Simulation summary

Q: What does r2SCAN+U give for FeVO3 in R-3?
A: The cell volume per atom is 10.1 Å3/atom.

Q: What does SevenNet-l3i5 (machine-learned potential) give for rhombohedral IrSr₄O₆ in R3̄c?
A: The cell volume per atom is 15.2 Å3/atom.
As measured, IrSr4O6 (R-3c) has a volume of 14.79 Å³/atom (diffraction).

Task: estimate the r2SCAN+D3(BJ) result for rhombohedral CS₁₄ in R3̄m (under 6 GPa).
Answer: cell volume per atom 20.0 Å3/atom
When CS14 (R-3m) at ambient pressure is measured, the volume is 25.30 Å³/atom (diffraction).

Task: estimate the r2SCAN+D3(BJ) result for rhombohedral Ga₂MgSiO₆ in R3.
Answer: cell volume per atom 9.1 Å3/atom

Task: estimate the HSE result for hexagonal Ta₃BiS₆ in P6₃22.
Answer: cell volume per atom 20.5 Å3/atom

Q: What does OFR2 give for MgPt5P in P4/mmm?
A: The cell volume per atom is 15.1 Å3/atom.

Q: What does r²SCAN give for orthorhombic Cr₇C₅ in Cmcm?
A: The cell volume per atom is 9.5 Å3/atom.

Q: What does r2SCAN+rVV10 give for hexagonal VMoTe₄ in P6̄m2?
A: The cell volume per atom is 25.9 Å3/atom.